* InNbTe3 (P4/nmm): r²SCAN+rVV10 (remark: the magnetic order is undecided) largest atomic moment 0.41 μB, magnetisation 0.00 T, size of the spin polarisation at Fermi level 0.00 %, lead of parallel spins over the best other order -3 meV per magnetic atom
* NbMn2Co4Sn4 (P4/mmm): r²SCAN largest atomic moment 3.88 μB, magnetisation 0.00 T, size of the spin polarisation at Fermi level 0.00 %, lead of parallel spins over the best other order -19 meV per magnetic atom
* YMn3Au2 (P6/mmm): r²SCAN (remark: the magnetic order is undecided) largest atomic moment 4.00 μB, magnetisation 0.42 T, size of the spin polarisation at Fermi level 8 %, lead of parallel spins over the best other order -135 meV per magnetic atom
* In31VTe16S32 (Cm): r²SCAN+rVV10 (remark: the magnetic order is undecided) largest atomic moment 1.67 μB, magnetisation 0.01 T, lead of parallel spins over the best other order 0.0 meV per magnetic atom
* Fe2AlSi (Fm-3m): r²SCAN (remark: the magnetic order is undecided) largest atomic moment 0.20 μB, magnetisation 0.10 T, size of the spin polarisation at Fermi level 54 %, lead of parallel spins over the best other order 2.9 meV per magnetic atom
* BaFeTe3 (P1): r²SCAN largest atomic moment 2.88 μB, magnetisation 0.00 T, size of the spin polarisation at Fermi level 6 %, lead of parallel spins over the best other order -43 meV per magnetic atom
* SrSmFeO4 (I4mm): HSE (remark: 4f moments left out) largest atomic moment 3.89 μB, magnetisation 0.00 T, lead of parallel spins over the best other order -216 meV per magnetic atom
* KFeF4 (Cmcm): r²SCAN+U largest atomic moment 4.03 μB, magnetisation 0.00 T, lead of parallel spins over the best other order -96 meV per magnetic atom
* CoRu6Si (P4/mmm): r²SCAN largest atomic moment 1.76 μB, magnetisation 0.00 T, size of the spin polarisation at Fermi level 0.00 %, lead of parallel spins over the best other order -40 meV per magnetic atom
* pyroxene NaGe2VO6: r²SCAN+U largest atomic moment 1.52 μB, magnetisation 0.00 T, lead of parallel spins over the best other order -3 meV per magnetic atom
* Ni4TiGeO8 (Immm): r²SCAN+U largest atomic moment 1.67 μB, magnetisation 0.00 T, lead of parallel spins over the best other order -91 meV per magnetic atom
* CsCoO2 (I-42d): r²SCAN+U largest atomic moment 2.72 μB, magnetisation 0.00 T, lead of parallel spins over the best other order -295 meV per magnetic atom [lab value: CsCoO2 (Cmce): ordered moment = 2.628 μB (for Co, 300 K, neutron powder diffraction)]
* Cu2OF2 (C2/c): r²SCAN+rVV10 largest atomic moment 0.64 μB, magnetisation 0.00 T, lead of parallel spins over the best other order -41 meV per magnetic atom
* HfNbNi2 (R3m): r²SCAN (remark: the magnetic order is undecided) largest atomic moment 0.06 μB, magnetisation 0.01 T, size of the spin polarisation at Fermi level 5 %, lead of parallel spins over the best other order 0.0 meV per magnetic atom
* Hg11Cd12FeO24 (C2/m): r²SCANh (remark: the magnetic order is undecided) largest atomic moment 2.99 μB, magnetisation 0.06 T
* MnAu3 (Pm-3m): r²SCAN largest atomic moment 4.40 μB, magnetisation 0.00 T, size of the spin polarisation at Fermi level 0.00 %, lead of parallel spins over the best other order -76 meV per magnetic atom